First-principles data

Crystal  Space group  Case  lab value  Functional  Remark  Result
Al(SeO4)F  C2/c, #15  -  -  r2SCAN+SOC  -  valence-band spin splitting 0.00 meV; k-linear spin-splitting coefficient of the valence band 0.00 eV Å; spin-orbit-induced spin splitting in the conduction band 0.00 meV; k-linear conduction-band spin-splitting coefficient 0.00 eV Å
C8H12Br2Se  C2/c, #15  -  -  r2SCAN+rVV10  -  elastic tensor component C46 0.9 GPa
NiNpMoO6  P-31c, #163  -  -  r2SCAN+U  -  effective density of states in the valence band at 300 K 1.5e+20 cm^-3; separation of the two highest valence bands in the VBM spin channel 0.01 eV; separation of the valence-band edges of the two spin channels 0.91 eV
RhSbS  Pmn21, #31  +1.5% uniaxial strain along [100]  -  r²SCAN  -  mean atomic volume 19.4 Å³/atom
LiAg16Cu7P8S32  I-4, #82  -  -  r²SCAN  -  mean atomic volume 20.0 Å³/atom
SrSn2Cl6·5H2O  C2/c, #15  -  -  r2SCAN+rVV10  -  phonon free energy F_ph(50 K) 150 meV/atom; phonon free energy F_ph(100 K) 147 meV/atom; phonon free energy F_ph(200 K) 133 meV/atom; phonon free energy F_ph(298 K) 112 meV/atom; phonon free energy F_ph(600 K) 16 meV/atom; phonon free energy F_ph(1000 K) -158 meV/atom
ordered In0.25Al0.25Ga0.5P  Amm2, #38  on the lattice of InAlGa2As4  -  HSE06  -  mean nearest-neighbour distance 2.474 Å; mean distance d_avg of the 4 nearest atoms from the P site 2.508 Å
BiMn2O5  Pbam, #55  -  band gap = 1.2 eV (approximate value)  HSE06  -  theoretical VBM–CBM gap 2.60 eV
Pd5Sb  C2/m, #12  -  -  r²SCAN  -  mean atomic volume 15.9 Å³/atom
Cs3Al2Bi3  P21/m, #11  -  -  r2SCAN+rVV10  -  effective hole mass along the crystallographic c axis 0.83 m_0; m*_h,b 0.94 m_0; hole effective mass along a* 9.1 m_0
Gd3Ru4Si12  Cmce  -  -  r²SCAN  -  elastic tensor component C11 312 GPa; elastic tensor component C12 85.2 GPa; elastic tensor component C13 84.8 GPa; elastic tensor component C22 303 GPa; elastic tensor component C23 63.3 GPa; elastic tensor component C33 303 GPa
Rb2SrSnS4  I-42m  -  -  SevenNet-0+D3(BJ) (machine-learned potential)  without LO-TO splitting  ω_max(Γ) 314 cm-1
CaGdLuO4  Pnma  -  -  an estimate of Ce³⁺'s light (PBEsol ΔSCF and a learned potential's force constants, scaled to measurement)  -  estimated Ce³⁺ 5d–4f photoluminescence (PL) energy 2.04 eV
Sr2Ga3(001)  Cmcm, #63  4.3 Å film  -  HSE06  -  theoretical VBM–CBM gap 0.00 eV
platinum (111) [Fm-3m] on top of ZrW2 (111) [Fd-3m]  -  -  -  r2SCAN+rVV10  -  work of separation 6.07 J m⁻²; shortest interatomic distance across the interface 2.69 Å; V_CPD 0.830 eV
ordered Cs0.4Rb0.6Br  C2/m, #12  Ba dopant on a Cs site  -  DD-RSH-CAM  -  (+/0) charge transition level above the VBM 7.20 eV; donor ionization energy (+/0) 0.21 eV